Simulation summary

r²SCAN gives RuSrSi₂ (Cmcm) a net magnetic moment of 0.00 μB/atom.

revTPSS gives CaNi3 (R-3m) (remark: the magnetic order is undecided) a net magnetic moment of 0.23 μB/atom.

r²SCAN gives Co₄YSi (Cmmm) a net magnetic moment of 0.00 μB/atom. As measured, Co4YSi (hexagonal CaCu5-type, P6/mmm) has a saturation moment per atom of 0.4483 μB (powder, 5 K, SQUID magnetisation).

r²SCAN gives AlRh₂Ti₆ (C2/m) a net magnetic moment of 0.27 μB/atom.

r²SCAN predicts that Au₂Sr (P6/mmm) has a net magnetic moment of 0.00 μB/atom.

MS1 gives Pb₄Fe (P4/mcc) (with the lattice vectors of FeSn₄) a net magnetic moment of 0.46 μB/atom.

HSE predicts that GaMg₆AgS₈ (Cm) has a net magnetic moment of 0.00 μB/atom.

r²SCAN gives SrEu2V2O8 (R-3m) a net magnetic moment of 1.08 μB/atom.

r2SCAN+rVV10 gives RuBiAgO₄ (P1) a net magnetic moment of 0.00 μB/atom.

GGA-PBEsol predicts that Rh₂CrTe₄ (110) (C2/m) (11.3 Å thick) has a net magnetic moment of 0.45 μB/atom.

r²SCAN predicts that CoGd (I4₁/amd) has a net magnetic moment of 0.00 μB/atom.

r²SCAN gives Sr3Zn2 (R-3c) a net magnetic moment of 0.05 μB/atom.

r²SCAN gives CrPd12In3 (P4/mmm) a net magnetic moment of 0.00 μB/atom.

r²SCAN gives Fe₄SrAs₁₂ (Im3̄) a net magnetic moment of 0.00 μB/atom.

r²SCAN predicts that PdKFr₂F₆ (I4/mmm) has a net magnetic moment of 0.00 μB/atom.

r2SCAN+U predicts that MnCeRbO₄ (Imma) has a net magnetic moment of 0.57 μB/atom.

r²SCAN gives Hf3NbV8 (R3m) a net magnetic moment of 0.23 μB/atom.

r²SCAN predicts that PbSiO₄ (I4̄) has a net magnetic moment of 0.00 μB/atom.

r²SCAN predicts that AlZn₂La₃ (P3̄m1) has a net magnetic moment of 0.00 μB/atom.

r²SCAN predicts that tilasite (CaMgAsO₄F) has a net magnetic moment of 0.00 μB/atom.

r²SCAN predicts that CaRu2O6 (P-31m) has a net magnetic moment of 0.00 μB/atom.

r²SCAN gives CoCrB (Pnma) a net magnetic moment of 0.00 μB/atom.

r2SCAN+rVV10 gives GaCd₂AgSe₂S₂ (Cm) a net magnetic moment of 0.00 μB/atom.

r²SCAN gives Zr₂Y₆NaN₉ (P6̄m2) a net magnetic moment of 0.00 μB/atom.

r²SCAN predicts that CrN (P6̄m2) has a net magnetic moment of 0.00 μB/atom.

r2SCAN+rVV10 predicts that SnMgPbCaTe₄ (Pmmm) has a net magnetic moment of 0.00 μB/atom.

r2SCAN+U gives BaYCuFeO5 (P4mm) a net magnetic moment of 0.00 μB/atom.

HSE predicts that BaW2O6 (Cmcm) has a net magnetic moment of 0.11 μB/atom.

TASK gives AlMn₂B₂ MAB phase (+2.4% biaxial (001) strain at constant perpendicular cell length) a net magnetic moment of 1.01 μB/atom.

rev-vdW-DF2 predicts that B₄CF₈ (I4̄) has a net magnetic moment of 0.00 μB/atom.

r2SCAN+U predicts that MoTlLiF₆ (C2) has a net magnetic moment of 0.22 μB/atom.

rev-vdW-DF2 predicts that L21 AlTiCo₂ has a net magnetic moment of 0.25 μB/atom. Experiment gives it a saturation moment per atom of 0.175 μB (L2_1).